Calculated properties

Formula; Space group; Method; Result; measured
Sc₃Zn₂Ge; P3̄m1, No. 164; MS1; enthalpy of formation -0.54 eV per atom; -
neodymium monoselenide (100) with a V₂B₃(010) overlayer; -; r2SCAN+rVV10; "work of interfacial separation 1.76 J/m2; d_min (film–substrate) 2.45 angstrom; contact potential difference V_CPD 1.55 eV"; -
Ba₃F₈; Cm, No. 8; r2SCAN; "Bader partial charge averaged over Ba sites 1.73 e; Bader partial charge averaged over F sites -0.65 e"; -
C8H5ClN4; P-1; r2SCAN+D3(BJ); mean atomic volume 11.0 Å³/atom; volume = 11.48 Å³/atom (187 K, diffraction)